First-principles data

r²SCAN gives LiAg2Cl3 in Cmc21, orthorhombic a volume of 24.3 Å³/atom.

GGA-PBEsol predicts that Hf2PdPt5 in I4/mmm, tetragonal has a volume of 15.8 Å³/atom.

r²SCAN gives V3Rh4Pd in Pmma, orthorhombic a volume of 13.6 Å³/atom.

r²SCAN gives MnPt2 in I41/amd a volume of 14.9 Å³/atom.

r²SCAN gives FeNb4Te4 in P4/mcc, tetragonal a volume of 31.2 Å³/atom.

r²SCAN gives NaCu3TiS4 in P-43m, cubic a volume of 19.7 Å³/atom.

SevenNet-0 (machine-learned potential) predicts that Ni12AlSb3 in P4/mmm, tetragonal has a volume of 12.5 Å³/atom.

r²SCAN gives Ti(SO4)2 in R3 a volume of 13.4 Å³/atom.

r²SCAN gives KW7N12 in P-31m, trigonal a volume of 13.1 Å³/atom.

HSEsol gives TiZnGa in P-6m2 a volume of 14.7 Å³/atom.

r²SCAN predicts that ordered Mg0.5Hg0.25Zn0.25Se in I-42m, tetragonal has a volume of 26.1 Å³/atom.

PET-OMat-S (machine-learned potential) predicts that RuRhPt2Al4 in P4mm, tetragonal has a volume of 14.1 Å³/atom.

r²SCAN gives K2ZrCl4Br2 in I4/m, tetragonal a volume of 30.0 Å³/atom.

rVV10 gives ScBr3 in R-3, rhombohedral a volume of 30.1 Å³/atom.

r2SCAN+rVV10 gives LiTl2AgS4 in I-4, tetragonal a volume of 24.3 Å³/atom.

GGA-PBEsol predicts that Nb5Ga in Cmmm, orthorhombic has a volume of 17.0 Å³/atom.

In the lab, NbRh3 (Pm-3m) shows a volume of 14.43 Å³/atom (diffraction). r2SCAN+rVV10 gives NbRh3 in Pm-3m a volume of 14.3 Å³/atom.

r²SCAN predicts that Ta3V in Cmcm, orthorhombic has a volume of 16.9 Å³/atom.

r2SCAN+rVV10 predicts that MoIr2Cu in P4/mmm, tetragonal has a volume of 13.9 Å³/atom.

r2SCAN+U gives CoMn2O5 in Pm, monoclinic a volume of 10.0 Å³/atom.

HSE06+D3 predicts that ordered Bi2Te0.5S2.5 in Pmn21, orthorhombic has a volume of 26.9 Å³/atom.

Measurements on ZrPo (P63/mmc) find a volume of 24.30 Å³/atom (diffraction). GGA-PBEsol predicts that ZrPo in P63/mmc, hexagonal has a volume of 25.1 Å³/atom.

Measurements on Ag (P63/mmc) find a volume of 18.04 Å³/atom (diffraction). SCC-DFTB (tight binding) gives 4H-Ag a volume of 19.3 Å³/atom.

r2SCAN+rVV10 gives TaZnAl2 in P4/mmm a volume of 15.2 Å³/atom.